First-principles data

crystal  symmetry  case  method  volume [Å³ per atom]  lab value
MnSi  Pm-3m  -  DFT (PBEsol)  11  MnSi (P213): volume = 11.84 Å³/atom (diffraction)
NiAlSn  F-43m  -  DFT (r2SCAN)  17  -
Li8TiAl7Si8  F-43m  -  DFT (r2SCAN)  17  -
double perovskite Ba2ZnWO6  -  -  DFT (PBEsol)  13  volume = 13.37 Å³/atom (diffraction)
Na2CaCdAs2  Pmc21  -  DFT (r2SCAN)  24  -
TeS2  C2  -  r2SCAN+rVV10  27  -
ScZrFeSi2  C2/m  -  DFT (r2SCAN)  16  -
NiAs-type NbS  P63/mmc  at 5 GPa  HSE12s  15  NbS (P63/mmc) at ambient pressure: volume = 15.42 Å³/atom (diffraction)
Li4Dy3TmS8  R-3m  -  DFT (r2SCAN)  20  -
Tl2Ge2O7  P21/c  -  DFT (r2SCAN)  14  -
SiO2  P6322  -  DFT (r2SCAN)  16  SiO2 (P3221): volume = 12.56 Å³/atom (298 K, diffraction)
BaTi0.381Sn0.619O3  Pm-3m  random substitutional alloy  DFT (r2SCAN)  14  -